Calculated properties

compound	space group	case	observed	method	remark	result
PtTeCl	P21/c	-	-	HSE06	-	calculated VBM–CBM gap 0.9 eV
Co3InSnGe	Cmmm	-	-	r2SCAN	-	largest local moment 1.52 Bohr magnetons; magnetic polarization J 0.00 T; magnitude of the spin polarisation of the Fermi-level density of states 0.0 %; energy gain of the FM state over the most stable alternative spin configuration -5 meV per magnetic atom
Ni3Hf2S2	R-3m	-	-	r2SCAN	-	atomic volume 15 Å³/atom
zincblende SnSi	-	-	-	r²SCAN+rVV10	-	E_form 0.1 eV per atom
Mn₃S₄	P1̄	-	-	r2SCAN	-	ρ 3.80 g/cm3; E_hull (compound itself excluded from the hull) 21 meV/atom; E_coh per atom 4.03 eV per atom
Cs₂As₃	Fmmm	-	-	r²SCAN+rVV10	-	atomic volume 39 Å³/atom
CaSnS2	I41/amd	-	-	r²SCAN+rVV10	-	net magnetization 0.0 μB per atom
3C-SiC	F-43m	+2% uniaxial strain along [110]	unstrained SiC (F-43m): hole mobility 100 cm²/(V s) (295 K, Hall mobility); unstrained SiC (zincblende, F-43m): electron mobility 950 cm²/(V s) (298 K)	PBEsol on HSE06 bands+SOC	-	isotropically averaged electron mobility μe at room temperature 2517 cm²/(V s); μe along the stress axis at room temperature 3633 cm²/(V s); average electron mobility perpendicular to the stress at room temperature 1959 cm²/(V s); hole mobility μh at room temperature (averaged over directions) 263.0 cm²/(V s); μh along the stress axis at room temperature 185.3 cm²/(V s); average hole mobility perpendicular to the stress at room temperature 301.8 cm²/(V s)
Sc2GeSi2	Pmmn	-	-	r2SCAN	-	atomic volume 18 Å³/atom
cubic perovskite LiSrH₃	-	-	-	PBE	-	atomic volume 11 Å³/atom
AgRuF₆	R3̄	-	-	PBE	-	E_form -1.6 eV per atom
HoOCl	R3̄m	-	-	HSE06	4f levels left out	calculated smallest valence-to-conduction band separation at the same k-point 6.39 eV
Mg2OsH6	Fm-3m	-	-	r2SCAN	-	E_form -0.4 eV per atom
P5S	Imm2	-	-	HSE06	-	calculated VBM–CBM gap 2.0 eV
antifluorite Rb2O	Fm-3m	-	formation enthalpy -339 kJ/mol (298 K)	r2SCAN	-	E_form -1.1 eV per atom
K4HgP2	R-3m	-	highest zone-centre phonon 341 cm⁻¹ (powder, far-infrared absorption)	PBEsol	without LO-TO splitting	ω_max(Γ) 328 cm⁻¹
NbSeCl	R3m	-	-	r²SCAN+rVV10	-	ρ 5.49 g/cm3; E_hull (compound itself excluded from the hull) 16 meV/atom; E_coh per atom 4.92 eV per atom
TiAgIr₂	P4/mmm	in the unit cell of TiAgAl₂	-	LDA	-	electronic density of states near the Fermi level (within about 0.2 eV) 0.838 states/eV per atom; ⟨vF⟩ 2.962 10⁵ m/s
MgGeO₂	R3̄m	-	-	PBEsol	-	calculated minimum direct band gap 1.397 eV
AgCo3CrSe5	Cm	-	-	r2SCAN	-	calculated smallest valence-to-conduction band separation at the same k-point 0.61 eV
HfTi₂N₃	I4/mmm	-	-	LDA	-	atomic volume 10 Å³/atom
YMg₂ Laves phase	-	-	-	PBEsol with the coupling to phonons	-	Sommerfeld constant γ 11.56 mJ/(mol K²)
LiMg₄GaP₄	C2/m	gap: HSE06, wavelength: 589, thickness: 500	-	r2SCAN	-	calculated Kane energy EP of the lowest direct interband transition 0.23 eV
SrCd2Si2	I4/mmm	-	-	PET-OMAD-S (machine-learned potential)	without LO-TO splitting	ω_max(Γ) 422 cm⁻¹
ZrFe₅	P6/mmm	-	-	r2SCAN	-	ρ 7.39 g/cm3; E_hull (compound itself excluded from the hull) 88 meV/atom; E_coh per atom 4.86 eV per atom; DOS at the Fermi level 0.51 per eV per atom
SrCu₂GeSe₄	Ama2	-	density 5.279 g/cm³ (orthorhombic, single crystal, from X-ray cell)	r²SCAN+rVV10	-	ρ 5.43 g/cm3; E_hull (compound itself excluded from the hull) 66 meV/atom; E_coh per atom 3.89 eV per atom
ScCo4P2	P42/mnm	-	-	PBEsol	-	net magnetization 0.0 μB per atom
Ba₂Zn₂I	R3̄m	-	-	r²SCAN+rVV10, for the best-conducting or the mean polarisation	-	lowest plasmon excitation energy (polarization-averaged or polarized along the best-conducting direction) 10.48 eV
Li₅Mn₇Ge₄	P4̄3m	-	-	PBE	-	atomic volume 13 Å³/atom
sphalerite-type CdTe	-	under biaxial strain of +1.5% in the (111) plane	unstrained CdTe (F-43m): band gap 1.5 eV (bulk)	PW91	-	calculated minimum direct band gap 0.603 eV
BaSr₃H₄I₄	P4mm	-	-	r²SCAN+rVV10	-	E_form -1.4 eV per atom
elpasolite Cs2KScCl6	Fm-3m	-	-	r²SCAN+rVV10	-	atomic volume 32 Å³/atom